a photovoltaic cell's simulation (drift-diffusion, with HSE06's gap and AMSET on r2SCAN's bands) predicts that AlCd$_{2}$AgS$_{4}$ (Pmn2$_{1}$, no. 31) (light: 638, lifetime: 1, gap: HSE06, bands: semilocal) has a cell efficiency under the laser at 638 nm of 0.00 %.
DFT-r2SCAN predicts that Sc4C2As (Cmcm) has a field gradient Vzz (C) of -0.40 ×10²¹ V/m², a field gradient's asymmetry (C) of 0.87, a field gradient Vzz (As) of -7.94 ×10²¹ V/m², a field gradient's asymmetry (As) of 0.13, a quadrupole coupling size (As) of 59.7 MHz and a highest NQR line (As) of 29.9 MHz.
DFT-HSE06 gives Pt$_{3}$Hf$_{5}$ (P$\bar{4}$m2, no. 115) (+3% [001] uniaxial strain) a volume of 18.9 Å³/atom.
DFT-r2SCAN predicts that GaMgSrBa (F$\bar{4}$3m, no. 216) has a reflectance (450 nm) of 62 %, a reflectance (550 nm) of 67 %, a reflectance (633 nm) of 60 % and a reflectance (650 nm) of 59 %.
r2SCAN+rVV10 gives cubic BeSe(110) deposited on cubic Gd$_{2}$O$_{3}$(110), coincidence cell 2 a work of separation of 0.832 J/m², a shortest distance across of 1.47 Å and an interface dipole of 1.75 eV.
DFT-r2SCAN gives Au$_{2}$GeBi$_{2}$ (P$\bar{1}$, no. 2) a mean Bader charge (Au) of -0.58 e, a mean Bader charge (Ge) of 0.43 e and a mean Bader charge (Bi) of 0.36 e.
DFT-r2SCAN predicts that Cs$_{8}$Ta$_{6}$O$_{19}$ (cesium hexatantalate) (I4/m, no. 87) has a highest phonon frequency of 853 cm-1, a mean phonon frequency of 299 cm-1, a Debye temperature of the mean phonon frequency of 574 K, a widest phonon gap of 128 cm-1, a zero point energy of 55.6 meV/atom and an isochoric specific heat at 298 K of 0.270 J/(g K).
DFT-r2SCAN predicts that VSi$_{2}$ (vanadium disilicide) (I4/mmm, no. 139) has a shear modulus of 137 GPa, a Young's modulus of 331 GPa, a Poisson ratio of 0.20, a density of 4.72 g/cm³, a hydrostatic bulk modulus of 186 GPa and a universal anisotropy index of 2.9. When VSi2 (C40, P6222) is measured, the density is 4.71 g/cm³ (calculated from X-ray cell). When VSi2 (P6222) is measured, the shear modulus is 147.9 GPa (single crystal, Hill average of measured single-crystal elastic constants), the Young's modulus is 342.6 GPa (single crystal, Hill average of measured single-crystal elastic constants), the Poisson's ratio is 0.158 (single crystal, Hill average of measured single-crystal elastic constants) and the bulk modulus is 167.2 GPa (single crystal, Hill average of measured single-crystal elastic constants).
DFT-r2SCAN gives ZnMnSe2 (P3m1) a bulk modulus of 58 GPa. As measured, Zn0.5Mn0.5Se (alloy) has a bulk modulus of 55 GPa (ultrasonic).
r2SCAN+U predicts that IrSnCrO$_{6}$ (P4$_{2}$nm, no. 102) has a calculated least direct gap of 0.25 eV.
DFT-HSE06 predicts that elpasolite UNaCs$_{2}$Cl$_{6}$ has an electronic permittivity of 2.65, a refractive index of 1.63, a birefringence of 0.000, a reflectance below the gap of 0.057 and an electronic polarisability of 27.9 Å³ per formula unit.
r2SCAN+rVV10 with HSE06 band edges predicts that tetragonal CaO$_{2}$(001)/cubic SrSe(100) has a valence offset (film less substrate) of -1.53 eV and a conduction offset (film less substrate) of 0.644 eV.
DD-RSH-CAM predicts that an oxygen-site vacancy in Nb$_{2}$Ba$_{2}$O$_{7}$ (Cmc2$_{1}$, no. 36) (at (0, 0.3, 0.21), Wyckoff 4a) (remark: further charges may be stable) has a transition level above valence band (+2/+1) of 4.25 eV and a transition level below conduction band (+2/+1) of 1.19 eV.
r2SCAN+U gives the (0001) SnNiTeO$_{6}$ surface (P$\bar{3}$1c, no. 163) (terminated by half a plane of Sn, with 3 O beneath) a moment within spheres of topmost atoms (Ni) of 1.06 μB.
r2SCAN+rVV10 and r2SCAN gives YInTeSe (R3m) (remark: signs depend on the cell's orientation) a piezoelectric stress coefficient (e15) of 0.38 C/m², a piezoelectric stress coefficient (e22) of -0.02 C/m², a piezoelectric stress coefficient (e31) of 1.00 C/m² and a piezoelectric stress coefficient (e33) of 0.91 C/m².
DFT-r2SCAN predicts that K$_{2}$Sb$_{2}$SO$_{4}$F$_{6}$ (P2$_{1}$/c, no. 14) has a field gradient Vzz (S) of 0.60 ×10²¹ V/m², a field gradient's asymmetry (S) of 0.45, a quadrupole coupling size (S) of 1.01 MHz and a highest NQR line (S) of 0.522 MHz.